[r2SCAN+rVV10, from the Fermi surface] Ca2AlGeO6 in P21/c: mean plasma frequency = 2.03 eV
[r2SCAN+rVV10, from the Fermi surface] monoclinic Cd₂Tl₃Na₂Te₅ in No. 12: mean plasma frequency = 1.79 eV
[r2SCAN, from the Fermi surface] hexagonal TiTlS₂ in No. 194: mean plasma frequency = 4.17 eV
[r2SCAN, from the Fermi surface] CsCl-type AlIr: mean plasma frequency = 4.38 eV
[r2SCAN, from the Fermi surface] cubic TaO in No. 221: mean plasma frequency = 5.32 eV
[r2SCAN, from the Fermi surface] perovskite VSrO₃: mean plasma frequency = 3.27 eV [experiment: VSrO3 (Pm-3m): plasma energy 2.42 eV (film, Drude fit to infrared ellipsometry)]
[PBEsol, from the Fermi surface] Hf2ReB2 in P4/mbm: mean plasma frequency = 3.98 eV
[r2SCAN+rVV10, from the Fermi surface] Sr2TiTaO6 in Fm-3m: mean plasma frequency = 3.58 eV